## Sr2AlSnS5 in Cmc2_1
HSE06 results
calculated band gap in the presence of spin-orbit coupling: 0.00 eV

## amorphous Si61Y39 oxynitride with 29% N
r2SCAN+rVV10 results
remark: a learned potential made the glass; this method failed its lab check; its conductivities tend to be low
Allen-Feldman thermal conductivity at 100 K: 0.398 W/m-K
Allen-Feldman thermal conductivity at 150 K: 0.553 W/m-K
Allen-Feldman thermal conductivity at 200 K: 0.661 W/m-K
Allen-Feldman thermal conductivity at 250 K: 0.739 W/m-K
Allen-Feldman thermal conductivity at 400 K: 0.875 W/m-K
Allen-Feldman thermal conductivity at 500 K: 0.922 W/m-K

## Ta3Nb2 in I4/mmm
r²SCAN results
electronic density of states N(EF) with SO coupling: 1.37 per eV per atom
E_coh with spin-orbit coupling: 7.05 eV per atom

## orthorhombic LaLuO3, at 300 K
r²SCAN results
cubic anharmonicity of the forces at classical thermal amplitudes as a percentage of the harmonic term: 15
4ph percentage of the scattering rate of heat-carrying modes: 19
percentage contribution of tunneling to thermal conductivity: 16

## P6/mmm YB2(10-10) on Pnma Sr2Sn(001)
r2SCAN+rVV10 results
remark: this method failed a lab check: work of separation
ideal work of separation: 2.02 J m⁻²

## ZrSn4S7Se3 in P3m1, As substituting for Se (site 1 of 3), 1 in 9
DD-r2SCANH results
remark: doubtful: a missing or small moment may come from starting with too little spin, or none
calculated largest eigenvalue gap in the neighborhood of the Fermi level: 0.511 eV
total magnetic moment per cell: 0.000 Bohr magnetons
highest spin moment of any atom: 0.000 Bohr magnetons

## Cs2Al2Si3O10 in Fdd2
r²SCAN results
electron Fröhlich parameter αe: 4.53
conduction-band polaron binding energy: 156 meV
electron polaron mass: 1.4 m₀
Fröhlich α (holes): 13.3
average longitudinal optical (LO) phonon energy: 32 meV

## Y4N2S3 in C2/m
r²SCAN results
upper limit of the phonon spectrum: 703 cm⁻¹
maximum ωLO(Γ): 703 cm⁻¹
average phonon frequency: 258 cm⁻¹
θD (from mean phonon frequency): 494 K
maximum phonon gap: 52 cm⁻¹
ZPE: 47.9 meV per atom

## film of AlInAs2(100) [P-4m2] [zincblende (110)] on indium phosphide (110) [F-43m]
r2SCAN+rVV10 results
ideal work of separation: 1.82 J m⁻²
minimum distance across the interface d_min: 2.37 angstrom
interfacial dipole shift: 0.0918 eV

## Ba2Ru3O10 in C2/m, at 300 K
r²SCAN results
cubic anharmonicity of the forces at classical thermal amplitudes as a percentage of the harmonic term: 17
4ph percentage of the scattering rate of heat-carrying modes: 13
percentage contribution of tunneling to thermal conductivity: 25

## Pb4Se2STe in Cmmm
LDA results
remark: without LO-TO splitting
top zone-centre optical mode: 172 cm⁻¹

## RuPt2Au in R-3m
r²SCAN results
reflectance (λ = 450 nm): 69 %
reflectance (λ = 550 nm): 74 %
reflectance (λ = 633 nm): 73 %
reflectance (λ = 650 nm): 74 %

## Sc3ZnB5 in Cmcm
PBEsol results
E_f: -0.8 eV per atom

## A15 Mo3Ge, Ge–Mo antisite pair, charge: 0
r²SCAN results
E_f (close antisite pair): 2.91 eV

## Ca2RhNi2 in Immm
PET-OMat-S (machine-learned potential) results
Voigt–Reuss–Hill shear modulus: 34.54 GPa
isotropic Young's modulus in the Voigt–Reuss–Hill (VRH) scheme: 90.11 GPa
ν (Hill average): 0.304
vL (polycrystal): 4.799 km s⁻¹
polycrystalline transverse sound velocity: 2.545 km s⁻¹
Debye characteristic temperature from elastic data: 319.0 K

## AuTiSe4 in C2/m, no spin
r2SCAN+rVV10 results
density ρ: 7.03 g/cm3
cohesive energy per atom: 3.87 eV per atom

## TiSnO4 in Pnc2
r²SCAN results
E_f: -2.6 eV per atom

## NaCl-type RaO
HSE06 results
calculated smallest valence-to-conduction band separation at the same k-point: 3.12 eV
calculated band gap in the presence of spin-orbit coupling: 2.97 eV
calculated minimum vertical band gap in the presence of SOC: 2.97 eV

## NiIr3O6 in P2/m
r²SCAN results
E_f: -0.8 eV per atom

## SrMgRh in I4/mmm
r²SCAN results
E_f: -0.3 eV per atom

## HfNbCN in I4_1md
PBEsol results
frequency of the lowest Γ-point optical mode (negative values denote imaginary frequencies): 151.2 cm⁻¹
phonon-induced electrical resistivity parallel to the basal plane at room temperature: 20.42 μΩ cm
phonon-limited electrical resistivity ρc at room temperature: 78.52 μΩ cm
electron-phonon coupling strength λ: 0.813
electron mean free path λ (300 K): 3.510 nm

## C26H18Cl2N2Pd in P-1
r2SCAN+rVV10 results
conduction-band density-of-states effective mass: 2.8 m₀
effective conduction band density of states (300 K): 1.2e+20 cm^-3
gap to the next-higher conduction band: 0.30 eV
hole eff. mass: 2.7 m₀
density of states effective mass of holes: 2.9 m₀
valence-band effective DOS at room temperature: 1.3e+20 cm^-3

## B5P2AsSb2 in R3m, Sn-for-Sb substitution (site 2 of 2), 1 in 6
PBEsol results
remark: doubtful
total magnetic moment per cell: 0.147 Bohr magnetons
highest spin moment of any atom: 0.009 Bohr magnetons

## Fe2CuGe2 in Pmma
r²SCAN results
average volume per atom: 14 Å³ per atom
measured: volume 13.39 Å³/atom (diffraction)

## BaUTiO6 in P2_1/c
r²SCAN results
conduction-band density-of-states effective mass: 31 m₀
effective conduction band density of states (300 K): 4.2e+21 cm^-3
gap to the next-higher conduction band: 0.00 eV
hole eff. mass: 1.7 m₀
density of states effective mass of holes: 1.7 m₀
valence-band effective DOS at room temperature: 5.8e+19 cm^-3

## YNiAl in P-62m
r²SCAN results
reflectance trough wavelength: 740 nm
reflectivity at the dip: 48 %

## CH6N8O5 in P2_1/m
r2SCAN+rVV10 results
calculated smallest valence-to-conduction band separation at the same k-point: 3.54 eV

## ZrRu2O6 in P42/mnm
r²SCAN results
max. atomic moment: 1.00 Bohr magnetons
μ_0M_s: 0.00 T
energy change from FM to the most stable non-FM ordering: -163 meV per magnetic atom

## YAgTeSe in P2_1
r2SCAN+rVV10 and r2SCAN results
electron Fröhlich parameter αe: 1.07
conduction-band polaron binding energy: 26 meV
electron polaron mass: 0.77 m₀
Fröhlich α (holes): 0.844
hole polaron binding energy: 20 meV
m* (hole polaron): 0.47 m₀

## Cs4Ba3SrAs2Sb2 in Fmm2
PBEsol results
remark: doubtful
⟨ε∞⟩: 6.839
isotropically averaged refractive index n(λ → ∞): 2.615

## ScMg2Zn6 in P6/mmm
r²SCAN results
E_f: -0.2 eV per atom

## LiMo3O6 in P6322, (0001) surface
r²SCAN results
surface energy: 0.4 J m⁻²